Simulation summary

We ran GGA-PBE on B2 ScAg in No. 221 and found that its D(E) averaged from about 0.2 eV below to about 0.2 eV above EF is 0.870 states/eV per atom and its mean carrier speed at the Fermi energy is 4.298 10⁵ m/s.
When tetragonal Ti₂VC₃ in No. 139 is calculated with PET-MAD-S 1.6 (machine-learned potential), the lowest q = 0 optical phonon frequency ν_opt (minus sign if imaginary) is 209.1 cm⁻¹.
We ran SCAN on Zn4TeSe3 in P-43m (remark: doubtful: it includes the strain energy of another functional's geometry) and found that its E_mix (ref. ZnSe and ZnTe, both F4̄3m) is 19.39 meV atom⁻¹.
We ran r2SCAN+rVV10 on rhombohedral LiYTe₂ in No. 166 and found that its D_calc is 5.11 g cm⁻³ and its energy relative to the most stable decomposition products is -38 meV atom⁻¹.
When tetragonal In₂AlN₂As in No. 119 is calculated with r²SCAN, the cell volume per atom is 16.9 Å³ per atom.
We ran r²SCAN on alpha-bismuth oxide and found that its magnetic moment per atom is 0.00 μ_B/atom.
We ran r²SCAN on cubic Sr₂NiFeO₆ in No. 225 and found that its maximum magnetic moment on an individual atom is 2.83 μ_B, its μ0M is 0.47 T, its absolute spin polarisation at the Fermi level is 47 % and its energy advantage of parallel spin alignment over the best alternative arrangement is 54 meV per magnetic atom. Measurements on SrFe0.5Ni0.5O3 (alloy, Pm-3m) find a saturation moment per atom of 0.36 μB (5 K, SQUID magnetometry).
When InScN2 in R3m is calculated with GGA-PBEsol, the heat of formation is -0.88 eV/atom.
When LiAgCoF6 in C2/c is calculated with r²SCAN, the D_calc is 4.64 g cm⁻³, the energy relative to the most stable decomposition products is 1 meV atom⁻¹ and the E_coh per atom is 3.73 eV/atom.
When antifluorite Rb2Te in Fm-3m is calculated with GW (G0W0@PBE), the calculated electronic band gap is 3.38 eV. In experiments on Rb2Te (phase not stated), the band gap is 3.3 eV.
When monoclinic TlLa₂IO₈ in No. 12 is calculated with r²SCAN, the frequency of the highest optical mode at q = 0 neglecting LO–TO splitting is 732 cm⁻¹, the Raman shift of the strongest line from 120 to 400 cm⁻¹ is 332 cm⁻¹, the dS/dΩ of the strongest Raman line within 120–400 cm⁻¹ is 351.6 10⁻⁹ per cm and steradian, the Raman efficiency summed over all non-longitudinal modes between 120 and 400 cm⁻¹ is 705.5 10⁻⁹ per cm and steradian and the fraction of the full spectrum's integrated Raman intensity due to the strongest line from 120 to 400 cm⁻¹ is 16 %.
When ferruccite (sodium tetrafluoroborate) in No. 63 ((001) biaxial strain, ε = +1%) is calculated with HSE06@PBE, the calculated direct band gap is 10.23 eV.
We ran r²SCAN on hexagonal BaSrIn₂Ge₂ in No. 194 and found that its shear modulus μ is 26 GPa and its E is 64 GPa.
When rock-salt niobium carbide (under an applied pressure of 6 GPa) is calculated with r²SCAN, the cell volume per atom is 11.0 Å³ per atom. As measured, NbC (Fm-3m) at ambient pressure has a volume of 11.16 Å³/atom (diffraction).
When tetragonal BaZn₂Ge₂ in No. 139 is calculated with r²SCAN, the fraction of incident solar radiation absorbed by a flat surface is 47 %, the −ε′/ε″ (555 nm) is 0.00, the reflectance R at λ = 555 nm is 51 %, the luminous transmittance in daylight (10 nm film) is 20 %, the absolute reflectance anisotropy between polarizations at 555 nm is 8 points and the median-to-maximum ratio of the plasma frequencies along the three principal axes is 1.
When an atomically thin sheet of monoclinic Mo₂SSe₂Te in No. 11 (2 ML) is calculated with r2SCAN+D3(BJ), the cleavage energy is 0.42 J m-2.
When monoclinic CsCuS₄ in No. 15 is calculated with r²SCAN, the heat of formation is -0.53 eV/atom.
We ran r2SCAN+rVV10 on orthorhombic K₂AuBi in No. 63 and found that its D_calc is 5.87 g cm⁻³, its energy relative to the most stable decomposition products is -23 meV atom⁻¹ and its E_coh per atom is 2.54 eV/atom.
We ran GGA-PBE on trigonal NiGa₂ in No. 164 (at the lattice parameters of NiAl₂) (remark: without LO-TO splitting) and found that its highest phonon wavenumber at q = 0 (without LO–TO splitting) is 254 cm⁻¹.
When rhombohedral Ru₄GeSi₃ in No. 146 is calculated with mBJ, the calculated electronic band gap is 0.22 eV.
When orthorhombic NaRuO₃ in No. 52 is calculated with r²SCAN, the maximum magnetic moment on an individual atom is 1.55 μ_B and the μ0M is 0.59 T.
When rock-salt calcium selenide in No. 225 ((001) biaxial strain, ε = +2.4%) is calculated with PBEsol on HSE06 bands with spin–orbit coupling, the μn (directional avg., T = 300 K) is 61.37 cm²/Vs, the electron mobility (strain-plane average, 300 K) is 65.42 cm²/Vs, the mobility of electrons along the normal to the strained plane at T = 300 K is 53.26 cm²/Vs, the p-type carrier mobility at 300 K (orientational average) is 36.12 cm²/Vs, the μp (∥ strained plane, avg., 300 K) is 34.22 cm²/Vs and the hole mobility μ⊥ at 300 K (perpendicular to the strain plane) is 39.92 cm²/Vs.
We ran r²SCAN on tetragonal Pb₂NiF₆ in No. 139 and found that its heat of formation is -2.46 eV/atom.
When tetragonal Ni₅Be₂H₂ in No. 123 is calculated with r²SCAN, the cell volume per atom is 7.8 Å³ per atom.